DFT-r2SCAN gives Au2Dy2In (P4/mbm, No. 127) a DOS at E_F of 0.62 per eV per atom. r²SCAN+SOC predicts that InNaTe4Zn2 (I-42m, No. 121) has a spin-orbit splitting energy Δ_0 of the valence band of 0.82 eV, a spin splitting of the valence band of 0.00 meV and a spin splitting Δ_CB of 0.00 meV. r²SCAN+rVV10 with HSE06 band edges predicts that the point defect Nb_W in MoS4W (P-6m2, No. 187) has a (0/−1) thermodynamic transition level above the valence band edge of 0.09 eV and a (0/−1) thermodynamic transition level below the conduction band edge of 1.28 eV. DFT-r2SCAN gives Pt5Sn2 (P4/mmm, No. 123) a reflectivity at 450 nm of 62 %, a reflectivity at 550 nm of 61 %, a reflectivity at 633 nm of 64 % and a reflectivity at 650 nm of 64 %. DFT-r2SCAN predicts that Ir2Rh (Immm, No. 71) has an elastic stiffness constant C11 of 661 GPa, an elastic stiffness constant C12 of 239 GPa, an elastic stiffness constant C13 of 152 GPa, an elastic stiffness constant C22 of 574 GPa, an elastic stiffness constant C23 of 232 GPa and an elastic stiffness constant C33 of 655 GPa. DFT-r2SCAN gives ScCoIrB2 (I-4m2) a modulus of the cobalt nuclear quadrupole coupling e²Qq/h of 25.7 MHz, a highest ν_NQR(Co) of 5.50 MHz, an electric field gradient V_zz at B of -0.26 ×10²¹ V/m², a modulus of the boron nuclear quadrupole coupling e²Qq/h of 0.258 MHz and a highest ν_NQR(B) of 0.134 MHz. DFT-r2SCAN predicts that the (001) facet of BaO6PV (P2_1/c, No. 14) (terminated by O over BaV, from the bulk band edges) has an E_vac − E_CBM of 4.59 eV. DFT-r2SCAN gives F11SrTc2 (I4/mcm, No. 140) an energy above the convex hull of 0.0 meV per atom, a cohesive energy per atom of 4.49 eV/atom and a density ρ of 3.77 g/cm^3. DFT-r2SCAN gives Er2N4TbY (P2/m, No. 10) an energy separation between the two highest valence bands of 0.00 eV. DFT-r2SCAN predicts that AuS2Sc (R-3m, No. 166) (300 K) has a 50% thermal conductivity accumulation frequency of 42 cm⁻¹ and a 90% thermal conductivity accumulation frequency of 167 cm⁻¹. DFT-r2SCAN gives Mo6Ta2W (P-31m, No. 162) a ΔH_f of -0.08 eV/atom. DFT-r2SCAN gives La2Rh5Sb2 (P4/mmm) an avg. Im ε_inter for λ from 800 to 2500 nm of 46. r²SCAN+rVV10 gives Br8CdCs3Na3 (R-3m, No. 166) an electric field gradient V_zz at Cs of -12.4 ×10²¹ V/m², an EFG asymmetry (Cs) of 0.26, a modulus of the cesium nuclear quadrupole coupling e²Qq/h of 1.03 MHz, a highest ν_NQR(Cs) of 0.218 MHz, an electric field gradient V_zz at Na of 0.30 ×10²¹ V/m² and an EFG asymmetry (Na) of 0.01. DFT-r2SCAN gives PRuY (P-62m, No. 189) an ε_2 at 3 eV excluding the intraband (Drude) term of 15 and an ε_2 at 5 eV excluding the intraband (Drude) term of 8.9. DFT-r2SCAN predicts that CuHfPt (I4mm, No. 107) has an EFG asymmetry (Hf) of 0.00, an electric field gradient V_zz at Cu of -1.96 ×10²¹ V/m² and an EFG asymmetry (Cu) of 0.00. optPBE-vdW predicts that Al4Co5RhTiW (Pmmm, No. 47) (remark: doubtful: it includes the strain energy of another functional's geometry) has a ΔH_f of -0.42 eV/atom. G0W0 with spin-orbit coupling gives AlBaF6Li (P2_1/c, No. 14) a calculated band gap E_g of 12.44 eV. DFT-HSE06 predicts that B2Be2F4H3N3 (P3, No. 143) (carriers: holes) has a smallest principal hole effective mass (HSE06) of 0.64 mₑ, an assured HSE06 hole DOS effective mass of 2.53 mₑ, a HSE06 hole complexity factor of 4.3, an assured hole Fermi surface complexity factor (HSE06) of 4.3 and a minimum vertical separation between the two highest valence bands near the VBM (HSE06) of 2.67 eV. DFT-r2SCAN gives Ca2Mg3Pt2Sn (Cm, No. 8) a 5d orbital population per Pt atom (occupied states) of 9.4, an occupied Pt 5d band center relative to the Fermi level of -3.28 eV, a 5s orbital population per Sn atom (occupied states) of 1.7, an occupied Sn 5s band center relative to the Fermi level of -7.52 eV, a 5p orbital population per Sn atom (occupied states) of 3.6 and an occupied Sn 5p band center relative to the Fermi level of -2.75 eV. DFT-r2SCAN predicts that La3Rh8Sr (R3m, No. 160) has a DOS at E_F of 0.60 per eV per atom. DFT-r2SCAN gives Ge2S6Si (Fdd2, No. 43) a ΔH_f of -0.54 eV/atom. r²SCAN+rVV10 predicts that OsSe2 (osmium diselenide) (Pa-3, No. 205) has a ΔH_f of -0.29 eV/atom. Experiment gives it a formation enthalpy of -136 kJ/mol (powder, 298 K, torsion effusion decomposition pressures). DFT-r2SCAN gives In5La5Zn2 (C2/m, No. 12) a calculated band gap E_g of 0.00 eV. r²SCAN+rVV10 predicts that Ga2InTe3 (C2/m, No. 12) has a B_0 of 22 GPa. a learned potential, on a structure that the potential relaxed and DFT didn't gives Ta4NiH5 (P-4m2) a V_MLIP (MLIP-relaxed geometry, not DFT-relaxed) of 9.54 Å^3/atom, a formation energy from a machine-learning potential on its own relaxed structure without DFT relaxation of -0.129 eV/atom and a machine-learned force field energy above the hull of competing phases (MLFF-optimised geometry, not optimised by DFT) of 63 meV per atom. r²SCAN+U predicts that RbTl2UCl6 (R3) has an energy above the convex hull of 42 meV per atom and a density ρ of 4.30 g/cm^3. SG4 gives AuPt6Sb (Fm-3m, No. 225) (remark: without LO-TO splitting) a highest-frequency Γ mode without LO–TO splitting of 185 cm⁻¹. DFT-r2SCAN predicts that BaInMg2Zn (I4mm, No. 107) has a L* of 82, a CIELAB a* of 0.00, a CIELAB b* of 5 and a CIELAB chroma C* of 5. DFT-r2SCAN gives aluminate sodalite Al6O12SSr4 (remark: signs depend on the cell's orientation) a Pockels coefficient r41 of 1.29 pm/V. r²SCAN+rVV10 gives an AlAs(110)/Co3O4(110) stack an ideal work of separation (W_sep) of 2.00 J/m2, a closest atomic contact across the interface of 1.78 Å and an interfacial dipole shift of 0.154 eV. DFT (LDA) gives the point defect V_Si^0 (site 2 of 2) in NpSi3 (P4/mmm, No. 123) (simulation box of 32 atoms) (remark: doubtful) a net magnetic moment of the simulation cell (spin only) of 1.557 μ_B. r²SCAN+U predicts that B4BaO12Ti3 (C2, No. 5) has an elastic stiffness constant C44 of 31.2 GPa, an elastic stiffness constant C55 of 61.2 GPa, an elastic stiffness constant C66 of 84.6 GPa, an elastic stiffness constant C15 of -33.8 GPa, an elastic stiffness constant C25 of -11.3 GPa and an elastic stiffness constant C35 of -52.7 GPa.